We ran hybrid DFT (HSE06) on AgCl5PdRb2 (#123) and found that its calculated VBM–CBM gap is 1.48 eV.
We ran r2SCAN, for the best-conducting or the mean polarisation on BIrMg (#180) (remark: above a zero of ε1 at 0.26 eV that is too damped to count) and found that its lowest plasmon excitation energy (polarization-averaged or polarized along the best-conducting direction) is 19.88 eV.
We ran phonons alone in PBEsol, with the spins held in order, at 300 K on FeRu2Ti (#225) and found that its intrinsic (phonon-limited) resistivity ρ at room temperature is 23.91 μΩ-cm and its phonon-limited electron mean free path at room temperature is 10.2 nm.
When W (#229) is calculated with DFT-PBEsol, the unit-cell edge length a is 3.152 Å, the mass density is 19.49 g cm⁻³, the average nearest-neighbour interatomic distance is 2.730 Å and the average nearest-neighbor distance around W (CN = 8) is 2.730 Å. In experiments on W (Im-3m), a = 3.165 Å (cubic, 293 K, asymmetric X-ray film method) and the density is 19.3 g/cm³ (bcc, wire).
We ran PBE+SOC on B2 HfRu (Pm-3m) and found that its N(E) within ~0.2 eV of E_F is 0.217 states/eV per atom.
We ran PET-OMat-S (machine-learned potential) on cubic Mg2Si (-1.5% uniaxial strain along [001]) and found that its elastic strain energy is 1.719 meV/atom and its σ (uniaxial, tension positive) is -1.671 GPa.
We ran r2SCAN+U on Li2VIO7 (P-1) and found that its calculated VBM–CBM gap is 2.02 eV.
We ran DFT (r2SCAN) on AgSb2Se3Br (P21/m) and found that its enthalpy of formation is -0.31 eV per atom.
We ran DFT-PBEsol on AlB2-type TiB2 (P6/mmm) (-1% biaxial strain in the (0001) plane) and found that its min. optical phonon freq. at Γ (imag. as negative) is 533.7 cm-1, its phonon-limited basal-plane resistivity at room temperature is 5.365 μΩ-cm, its c-axis electron-phonon resistivity at room temperature is 6.917 μΩ-cm, its EPC constant λ is 0.105 and its electron mean free path at room temperature is 42.95 nm. As measured, unstrained TiB2 (P6/mmm) has a resistivity of 9 μΩ cm (298 K) and a resistivity of 6.5 μΩ cm (single crystal, along c, 293 K).
We ran PBEsol+DMFT at 600 K on CaMnO2 (#59) (double counting: following, kelvin: 600) and found that its smaller of the magnetic-ion shares of the valence and conduction band edge states in DMFT, taken as 0 when no gap exists or a wide band sets it is 0.0 % and its mean persistent Mn moment (DMFT) is 4.9 Bohr magnetons.
When F2Hg3 (#205) is calculated with r2SCAN+D4, the enthalpy of formation is -0.94 eV per atom.
When Hg2Cd (I4/mmm) is calculated with r2SCAN+rVV10, the enthalpy of formation is -0.01 eV per atom.
When Ba3Os2O9 (R3m) is calculated with DFT-PBE, the enthalpy of formation is -1.90 eV per atom.
We ran PBEsol+SOC on CsCl-type ILi (remark: doubtful: it includes the strain energy of another functional's geometry) and found that its enthalpy of formation is -1.09 eV per atom. As measured, ILi (Fm-3m) has a formation enthalpy of -270.41 kJ/mol, or -1.4013 eV/atom (298.15 K).
We ran MACE-MPA-0 (machine-learned potential) on CoNb2O6 (P42/mnm) (remark: without LO-TO splitting) and found that its highest-frequency Γ mode without LO–TO splitting is 811 cm-1.
We ran optB88-vdW on C2HfTa (#187) and found that its enthalpy of formation is -0.73 eV per atom.
When MgHSCl (P63mc) is calculated with derived from G0W0 with the Bethe-Salpeter equation (from r2SCAN), the calculated absolute deviation of the optical gap from 4.4 eV is 1.27 eV.
When LiSr3NbO6 (R-3c) is calculated with hybrid DFT (HSE06), the enthalpy of formation is -2.83 eV per atom.
We ran DFT (r2SCAN) on LaAgPb2 (P4/nmm) (on the lattice of LaAgSb2) and found that its N(E) within ~0.2 eV of E_F is 0.510 states/eV per atom.
When Cs2ScAlS4 (C2) is calculated with hybrid DFT (HSE06), the net magnetic moment μ is 0.00 Bohr magnetons per atom.
When Cl6MgSc2 (#43) is calculated with DFT (r2SCAN), the calculated E_g (direct) is 0.23 eV.
We ran DFT-PBEsol on CsKS (#62) and found that its mass density is 3.35 g cm⁻³.
When CoKNiSe2 (#21) is calculated with DFT (r2SCAN), the mass density is 5.02 g cm⁻³ and the DOS(E_F) is 0.12 per eV per atom.
We ran DFT (r2SCAN) on La4Mg2PdSi3 (#71) and found that its net magnetic moment μ is 0.00 Bohr magnetons per atom.
When AuCsSe (#63) is calculated with r2SCAN+rVV10, the mass density is 6.49 g cm⁻³, the energy relative to competing phases is -35 meV/atom and the atomization energy per atom is 3.29 eV per atom.
We ran DFT-PBEsol on wurtzite InN (P63mc) (-1.2% biaxial strain in the (0001) plane) and found that its modulus of rigidity (Hill average) is 53.53 GPa, its Hill-averaged Young's modulus is 143.0 GPa, its elastic stiffness coefficient c11 is 223.5 GPa, its elastic stiffness coefficient c12 is 117.8 GPa, its elastic stiffness coefficient c13 is 95.43 GPa and its elastic stiffness coefficient c33 is 244.8 GPa. Experimentally, InN (P63mc) has a C11 of 225 GPa (film, grazing-incidence inelastic x-ray scattering), a C13 of 108 GPa (film, grazing-incidence inelastic x-ray scattering) and a C33 of 265 GPa (film, grazing-incidence inelastic x-ray scattering). Experimentally, unstrained InN (wurtzite, P63mc) has a C12 of 104 GPa (300 K).
When Al2PSb (#160) (+0.5% biaxial strain in the (0001) plane) is calculated with DFT (LDA), the min. optical phonon freq. at Γ (imag. as negative) is 75.09 cm-1.
When Be2H5Li (#3) is calculated with DFT-PBE, the V/N is 9.0 Å³/atom.
When AlBiCu6 (#25) is calculated with PET-OMat-S (machine-learned potential), the modulus of rigidity (Hill average) is 28.33 GPa, the Hill-averaged Young's modulus is 77.37 GPa, the VRH Poisson's ratio is 0.366, the isotropic aggregate V_P is 3.874 km s⁻¹, the shear sound speed (polycrystalline) is 1.783 km s⁻¹ and the elastic Debye temperature θ_D is 245.9 K.
We ran hybrid DFT (HSE06) on Br3CdCs2I (#11) and found that its calculated E_g (direct) is 4.36 eV.
When β-V2O5 (P21/m) is calculated with r2SCAN+rVV10, the exfoliation energy is 24.3 meV/Å^2.
We ran DFT (r2SCAN) on FOTl (#70) and found that its mass density is 9.35 g cm⁻³, its atomization energy per atom is 3.31 eV per atom and its DOS(E_F) is 0.01 per eV per atom. Experiment gives FOTl (cubic, I213) a density of 9.9 g/cm³.